First-principles data

GGA-PBEsol run on rhombohedral Ti3Ru4Cu (space group R-3m), on the lattice of Ti3Ru4Al finished: electron-phonon resistivity at 300 K = 34 μΩ·cm
r²SCAN run on TiAl3-type TaNi3 finished: electron-phonon resistivity at 300 K = 10 μΩ·cm
r²SCAN run on tetragonal Tb2Pd2In (space group P4/mbm) finished: electron-phonon resistivity at 300 K = 35 μΩ·cm
GGA-PBEsol run on Co8Sn (space group I4/mmm) finished: electron-phonon resistivity at 300 K = 6 μΩ·cm
r²SCAN run on orthorhombic HfTaWMo (space group Cmm2) finished: electron-phonon resistivity at 300 K = 18 μΩ·cm
r²SCAN run on B2 ScAg (space group Pm-3m) finished: electron-phonon resistivity at 300 K = 20 μΩ·cm
GGA-PBEsol run on VW (space group Pm-3m) finished: electron-phonon resistivity at 300 K = 6 μΩ·cm
r²SCAN run on LaPdZn2Si (space group I4mm) finished: electron-phonon resistivity at 300 K = 18 μΩ·cm
r²SCAN run on CuHf3N4 (space group Pm-3m) finished: electron-phonon resistivity at 300 K = 15 μΩ·cm
r²SCAN run on tetragonal SrPdRuGe2 (space group I-4m2), on the lattice of SrNiRuGe2 finished: electron-phonon resistivity at 300 K = 18 μΩ·cm
GGA-PBEsol run on Heusler LuPd2Sn finished: electron-phonon resistivity at 300 K = 43 μΩ·cm; vs experiment: resistivity = 64.4 μΩ cm (polycrystal, 300 K, ac van der Pauw four-probe)
r²SCAN run on tetragonal Y2Cu3Al5 (space group P4mm) finished: electron-phonon resistivity at 300 K = 14 μΩ·cm
GGA-PBEsol run on D019 Fe3Ge (space group P63/mmc) finished: electron-phonon resistivity at 300 K = 19 μΩ·cm
GGA-PBEsol run on orthorhombic TaTiSi2 (space group Amm2) finished: electron-phonon resistivity at 300 K = 25 μΩ·cm
r²SCAN run on monoclinic TaW2Ti (space group C2/m) finished: electron-phonon resistivity at 300 K = 15 μΩ·cm
GGA-PBEsol run on tetragonal W5Mo3 (space group P-4m2) finished: electron-phonon resistivity at 300 K = 16 μΩ·cm
r²SCAN run on monoclinic AgAl6 (space group C2/m), on the lattice of CuAl6 finished: electron-phonon resistivity at 300 K = 5 μΩ·cm
r²SCAN run on cubic ScZrAl4 (space group F-43m) finished: electron-phonon resistivity at 300 K = 17 μΩ·cm
GGA-PBEsol run on RuNiCu (space group I4mm) finished: electron-phonon resistivity at 300 K = 18 μΩ·cm
r²SCAN run on hexagonal CaNi2Zn3 (space group P6/mmm) finished: electron-phonon resistivity at 300 K = 17 μΩ·cm
GGA-PBEsol run on orthorhombic Ba2Ir2Zn (space group Immm) finished: electron-phonon resistivity at 300 K = 66 μΩ·cm
r²SCAN run on cubic MgZrPdCu (space group F-43m) finished: electron-phonon resistivity at 300 K = 33 μΩ·cm